- tetragonal Pb2MnO4 (P-42_1c, #114): rev-vdW-DF2 Mn spin moment 2.33 Bohr magnetons
- orthorhombic bixbyite Mn2O3: r2SCAN0 Mn spin moment 3.40 Bohr magnetons; vs expt.: ordered moment 3.3 μB (for Mn, 2 K, neutron powder diffraction)
- Mn5Si3O12 (Ia-3d): PBE+D3 (remark: D3 may have made this false) Mn spin moment 4.27 Bohr magnetons
- hexagonal YMnO3 (P6_3cm, #185): revPBE+D3 Mn spin moment 3.06 Bohr magnetons; vs expt.: ordered moment 3 μB (hexagonal P6_3cm, for Mn, approximate value, below Neel temperature, neutron diffraction)